Simulation summary

In experiments on Co9 La1 Si4 (I4/mcm), the Sommerfeld coefficient is 200 mJ/(mol K²) (roughly, from the heat capacity, on a polycrystal). DFT (r2SCAN) predicts that Co9 La1 Si4 (I4/mcm) has a hull distance of 0.0 meV atom⁻¹, an E_coh of 5.04 eV atom⁻¹, an electronic density of states at the Fermi level N(EF) of 0.39 per eV per atom, a Sommerfeld constant without mass enhancement of 13.0 mJ/(mol K²) and a mass density of 7.49 g cm⁻³.
a learned potential, harmonic, on a structure that the potential relaxed and DFT didn't predicts that ZnRhB4C16N16 (C2/m) has an upper-to-lower edge frequency ratio of the lowest phonon band gap (machine-learning potential, 1 if no gap) of 1.12, a vibrational zero-point energy calculated with a machine learning force field of 121.0 meV atom⁻¹ and a S_vib (298 K, MLIP) of 699 J/(mol K).